Task: estimate the DFT (r2SCAN) result for AsCu$_6$Ge (#225).
Answer: formation energy from the elements 0.0 eV/atom

Q: What does DFT-PBEsol give for IrMoNbRu (#216)?
A: The DOS within ~0.2 eV of E$_F$ is 1.654 states/eV per atom, the mean Fermi velocity ⟨v$_F$⟩ is 2.513 10⁵ m/s, the spin polarisation of the electronic states near the Fermi level is -7.20 % and the max. atomic spin moment m$_s$ is 0.155 μB.

Task: estimate the DFT (LDA) result for P$_2$SiZn (#33).
Answer: calculated energy band gap 1.4 eV
Experimentally, P2SiZn (I-42d) has a band gap of 2.07 eV (experimental pseudodirect gap quoted from Landolt-Börnstein).

Q: What does r2SCAN+rVV10 give for melt-quenched amorphous Ta$_2$O$_5$-Al$_2$O$_3$ (32 mol% Al$_2$O$_3$, balance Ta$_2$O$_5$) (remark: a learned potential made the glass; this method failed its lab check; its conductivities tend to be low)?
A: The AF thermal conductivity at 100 K is 0.358 W/mK, the AF thermal conductivity at 150 K is 0.490 W/mK, the AF thermal conductivity at 200 K is 0.588 W/mK, the AF thermal conductivity at 250 K is 0.660 W/mK, the AF thermal conductivity at 400 K is 0.789 W/mK and the AF thermal conductivity at 500 K is 0.833 W/mK.

Task: estimate the r2SCAN+rVV10 with HSE06 band edges result for a La atom occupying a Sr lattice site (LaSr) in As$_2$MgSr$_2$ (#36) (site 4a at 0 0.04 0, in the growth that favours it most) (remark: further charges may be stable).
Answer: defect formation energy with E$_F$ halfway between the VBM and CBM 0.08 eV

Q: What does r2SCAN with HSE06 band edges give for interstitial H in LiGaW2O8 (P2/c) (remark: further charges may be stable)?
A: The unpaired electron count at charge +1 is 0.00 and the unpaired electron count at charge 0 is 1.

Q: What does DFT (r2SCAN) give for As$_3$Fe$_5$Sr (#63)?
A: The largest spin magnetic moment in an atom-centered sphere is 2.88 μB and the energy change from the most favourable altermagnetic order to the most favourable competing order is -27 meV per magnetic atom.

Q: What does DFT (r2SCAN) give for InNi$_3$Sn$_2$ (#191) (remark: metallic, and in good metals electrons carry most of the heat)?
A: The electronic contribution to the thermal conductivity at 300 K (Wiedemann–Franz law) is 88 W/mK, the B/G ratio is 2.11, the longitudinal acoustic velocity is 4.87 km s⁻¹, the v$_t$ is 2.62 km s⁻¹, the mean sound speed is 2.93 km s⁻¹, the θ$_D$ is 339 K and the κ$_{min}$ is 0.85 W/mK.